{"formula": "DyPd2Pb", "sg": "Fm-3m", "xc": "r2SCAN", "magnetic moment per atom [μB/atom]": 1.20}
{"formula": "tetragonal FeGe3Y", "sg": "I4mm, no. 107", "xc": "r2SCAN", "magnetic moment per atom [μB/atom]": 0.11}
{"formula": "Hf6RuSb2", "sg": "P-62m", "xc": "r2SCAN", "magnetic moment per atom [μB/atom]": 0.00}
{"formula": "cubic PdSbV", "sg": "F-43m, no. 216", "case": "under an applied pressure of 2.5 GPa", "xc": "PBEsol", "magnetic moment per atom [μB/atom]": 0.67}
{"formula": "orthorhombic B2C2Mg", "sg": "Pbcm, no. 57", "xc": "r2SCAN", "magnetic moment per atom [μB/atom]": 0.00}
{"formula": "tetragonal Ho4Sb3", "sg": "I4/mmm, no. 139", "xc": "PBEsol", "remark": "4f moments left out", "magnetic moment per atom [μB/atom]": 0.00}
{"formula": "fct CoPt", "case": "under uniaxial strain of +1.2% in the [110] direction", "experiment": "unstrained CoPt (P4/mmm): net moment 1.2 μB/atom", "xc": "BEEF-vdW", "magnetic moment per atom [μB/atom]": 1.15}
{"formula": "monoclinic P2Ru2S", "sg": "C2/m, no. 12", "xc": "r2SCAN+rVV10", "remark": "the magnetic order is undecided", "magnetic moment per atom [μB/atom]": 0.04}
{"formula": "cubic Hg3MgS4", "sg": "P-43m, no. 215", "xc": "r2SCAN+rVV10", "magnetic moment per atom [μB/atom]": 0.00}
{"formula": "Li2NiFe2O5", "sg": "P-1", "xc": "r2SCAN+U", "magnetic moment per atom [μB/atom]": 1.00}
{"formula": "TiTe2", "sg": "Pa-3", "xc": "LDA", "magnetic moment per atom [μB/atom]": 0.00}
{"formula": "orthorhombic BiCr2IrO8", "sg": "Cmmm, no. 65", "xc": "LDA", "magnetic moment per atom [μB/atom]": 0.33}
{"formula": "tetragonal Al5Mn3", "sg": "I4/mmm, no. 139", "xc": "r2SCAN", "magnetic moment per atom [μB/atom]": 0.35}
{"formula": "tetragonal CaFeSn", "sg": "P4/nmm, no. 129", "xc": "PBEsol", "magnetic moment per atom [μB/atom]": 0.79}
{"formula": "monoclinic Te4VZr", "sg": "P2/m, no. 10", "xc": "rVV10", "magnetic moment per atom [μB/atom]": 0.23}
{"formula": "L21 FeRu2Sn", "experiment": "saturation moment per atom 0.825 μB (Heusler, 77 K, in a field of 7 kOe)", "xc": "r2SCAN", "magnetic moment per atom [μB/atom]": 1.09}
{"formula": "Sr2ScFe3O9", "sg": "P-3m1", "xc": "TM", "magnetic moment per atom [μB/atom]": 0.65}
{"formula": "monoclinic C3Cr2LaY", "sg": "Cm, no. 8", "xc": "r2SCAN", "magnetic moment per atom [μB/atom]": 0.00}
{"formula": "hexagonal As3ClMn5O12", "sg": "P63/m, no. 176", "xc": "r2SCAN+U", "magnetic moment per atom [μB/atom]": 0.00}
{"formula": "cubic Cu7V", "sg": "Fm-3m, no. 225", "xc": "r2SCAN+rVV10", "magnetic moment per atom [μB/atom]": 0.38}
{"formula": "CaCoCrWSe6", "sg": "P-1", "xc": "r2SCAN", "magnetic moment per atom [μB/atom]": 0.00}
{"formula": "trippkeite As2CuO4", "experiment": "saturation moment per atom 0.15 μB (tetragonal trippkeite (schafarzikite type), 1.85 K, SQUID magnetization)", "xc": "r2SCAN", "magnetic moment per atom [μB/atom]": 0.14}
{"formula": "triclinic C34H30N2NiO12", "sg": "P-1, no. 2", "xc": "r2SCAN+rVV10", "magnetic moment per atom [μB/atom]": 0.03}
{"formula": "Ru5NiIr5Co", "sg": "Imm2", "xc": "PBEsol", "magnetic moment per atom [μB/atom]": 0.06}